1. Fr2NaMnH6 (P-3m1): HSE06 hybrid DFT calculated band gap 2.5 eV
2. CoAl2 (Fm-3m, No. 225): r2SCAN meta-GGA calculated band gap 0.0 eV
3. Sr5Ta4O15 (P-3m1, No. 164): HSE06 hybrid DFT calculated band gap 4.5 eV; vs observed: band gap 4.51 eV (powder, optical absorption)
4. cubic potassium niobate: DD-r2SCANH calculated band gap 3.1 eV
5. CuMnInTe3 (Cm, No. 8): r2SCAN+rVV10 calculated band gap 1.0 eV
6. Hf2SSe3 (P-3m1, No. 164): r2SCAN meta-GGA calculated band gap 0.9 eV; vs observed: Hf2SSe3 (alloy, P-3m1): band gap 1.35 eV (300 K, optical absorption edge)
7. CaGeTe2 (R-3m, No. 166), under 4 GPa: r2SCAN0 calculated band gap 2.6 eV
8. Cs2BaCd2O4 (C2/m, No. 12), (010) face, thickness t = 5.9 Å: HSE06 hybrid DFT calculated band gap 2.8 eV
9. RbY3In2Se6 (P-1, No. 2): HSE06 hybrid DFT calculated band gap 1.7 eV
10. lead(II) oxide (P4/nmm, No. 129): r2SCAN+D4 calculated band gap 1.6 eV; vs observed: band gap 1.92 eV (α-PbO litharge, tetragonal)
11. AuNiTe2 (R-3m, No. 166): HSE06 hybrid DFT calculated band gap 0.0 eV
12. MnPd7Ge2 (I4/mmm, No. 139): r2SCAN meta-GGA calculated band gap 0.0 eV
13. BaCaSn (Pnma, No. 62): HSE06 hybrid DFT calculated band gap 0.6 eV
14. InGaV2O6 (P-1): r2SCAN+U calculated band gap 1.2 eV
15. Nb2Ru2CN3 (P2/m, No. 10): HSE06 hybrid DFT calculated band gap 0.0 eV
16. Ag2Ga2GeO6 (C2/m, No. 12): HSE06 hybrid DFT calculated band gap 2.4 eV
17. GdYPI2 (P3m1, No. 156): HSE06 hybrid DFT calculated band gap 0.0 eV
18. Rb2HfBr4F2 (C2/m, No. 12): HSE06 hybrid DFT calculated band gap 4.4 eV
19. Ba4Zn3Al (Pmm2): r2SCAN meta-GGA calculated band gap 0.0 eV
20. C15H17O4P (P21, No. 4): r2SCAN+rVV10 calculated band gap 3.0 eV
21. Cs2NbSBr5 (I4mm, No. 107): HSE06 hybrid DFT calculated band gap 2.3 eV
22. silver(I) tetrafluoroborate (Pnma, No. 62): HSE06 hybrid DFT calculated band gap 5.4 eV
23. CaCd2ZnTe4 (I-4, No. 82): HISS+SOC calculated band gap 2.1 eV
24. Mg2In3Ga (Pmm2, No. 25): r2SCAN meta-GGA calculated band gap 0.0 eV
25. cubic zinc selenide: HSE06 hybrid DFT calculated band gap 2.5 eV; vs observed: band gap 2.7 eV (p-type)
26. Sr5Sb2O2 (Ima2, No. 46): HSE06 hybrid DFT calculated band gap 2.0 eV
27. Sn3TeSe2 (P-3m1, No. 164): HSE06 hybrid DFT calculated band gap 0.0 eV
28. L12 Pt3Ni (Pm-3m), +6.75% shear strain between [110] and [001]: r2SCAN meta-GGA calculated band gap 0.0 eV
29. ReO3Cl (P21/c, No. 14): HSE06 hybrid DFT calculated band gap 5.1 eV
30. KTaO3 (Pm-3m): PBE0 calculated band gap 4.3 eV; vs observed: band gap 3.6 eV (perovskite)
31. potassium tin tribromide (Cmcm, No. 63): HSE06 hybrid DFT calculated band gap 2.7 eV
32. Ba2La2O5 (P21/c), +1.5% biaxial strain in the (001) plane, other dimensions held: HSE06 hybrid DFT calculated band gap 5.2 eV